Calculated properties

When BaCoO$_8$Te$_2$ (space group C2/m, monoclinic) is calculated with r2SCAN+U, the K/G is 2.23, the longitudinal wave velocity is 3.57 km s⁻¹, the sound velocity v$_T$ (shear mode) is 1.89 km s⁻¹, the mean acoustic wave velocity is 2.11 km s⁻¹, the T$_D$ is 248 K and the theoretical minimum κ$_L$ is 0.64 W/m-K.

In experiments on AlN (P63mc), the transverse speed of sound is 6360 m/s and the mean speed of sound is 7.092 km/s (single crystal, average of measured single-crystal elastic constants). In experiments on AlN (hexagonal, P63mc), the Debye temperature is 950 K (from elastic constants, from polycrystalline elastic constants). In experiments on AlN (wurtzite, P63mc), the longitudinal speed of sound is 10.127 km/s. We ran r2SCAN on zinc-blende AlN and found that its K/G is 1.59, its longitudinal wave velocity is 10.9 km s⁻¹, its sound velocity v$_T$ (shear mode) is 6.36 km s⁻¹, its mean acoustic wave velocity is 7.06 km s⁻¹, its T$_D$ is 962 K and its theoretical minimum κ$_L$ is 2.8 W/m-K.

We ran r2SCAN on Zr5TiAl3 (space group P63/mcm) (remark: metallic, and in good metals electrons carry most of the heat) and found that its K/G is 1.78, its longitudinal wave velocity is 5.89 km s⁻¹, its sound velocity v$_T$ (shear mode) is 3.34 km s⁻¹, its mean acoustic wave velocity is 3.71 km s⁻¹, its T$_D$ is 406 K and its theoretical minimum κ$_L$ is 0.95 W/m-K.

When CoMn$_2$Sb (space group Imm2, orthorhombic) is calculated with r2SCAN (remark: metallic, and in good metals electrons carry most of the heat), the K/G is 1.77, the longitudinal wave velocity is 4.19 km s⁻¹, the sound velocity v$_T$ (shear mode) is 2.38 km s⁻¹, the mean acoustic wave velocity is 2.65 km s⁻¹, the T$_D$ is 318 K and the theoretical minimum κ$_L$ is 0.81 W/m-K.